Compound	Space group	Case	Theory	Remark	Highest Γ-point phonon frequency [cm-1]	measured
hcp scandium	P63/mmc, No. 194	-	PW91	without LO-TO splitting	226	highest zone-centre phonon = 230.5 cm⁻¹ (inelastic neutron scattering)
BeCl2 (beryllium chloride)	P3121, No. 152	-	PET-OMAD-S (machine-learned potential)	without LO-TO splitting	599	-
Ca-Pb compound CaPb3	Pm-3m, No. 221	-	PBE+D3(BJ)	without LO-TO splitting	155	-
barium lanthanum zirconium oxide BaLa2ZrO6	P21/c, No. 14	-	MACE-MPA-0 (machine-learned potential)	without LO-TO splitting	622	-
B2NP	P3m1, No. 156	-	GFN1-xTB (tight binding)	without LO-TO splitting	938	-
cubic niobium monocarbide	-	+1.6% biaxial strain in (111), no Poisson relaxation	MEAM (force field)	without LO-TO splitting	531	unstrained NbC (Fm-3m): zone-centre TO phonon = 17 THz (zone-centre optical mode, TO and LO not distinguished)
CsRb2I6Br	C2/m, No. 12	-	r2SCAN+rVV10	without LO-TO splitting	151	-
CaTl3	Pm-3m	-	PET-OMAD-S (machine-learned potential)	without LO-TO splitting	143	-
alpha-Bi2O2(SeO3)	-	-	HSE06	without LO-TO splitting	849	-
WNbCSi	P3m1, No. 156	-	PET-MAD-S 1.6 (machine-learned potential)	without LO-TO splitting	651	-
Mg2HgSSe2	I-4m2, No. 119	-	PBEsol	without LO-TO splitting	318	-
rocksalt barium telluride	Fm-3m, No. 225	-	PET-OMAD-S (machine-learned potential)	without LO-TO splitting	96	-
zirconium tin selenide ZrSnSe4	-	2D sheet, biaxial in-plane strain ε = +1.5%	PBE	without LO-TO splitting	221	-
Nb-Ir compound NbIr3	Pm-3m, No. 221	-	PET-OMAD-S (machine-learned potential)	without LO-TO splitting	164	-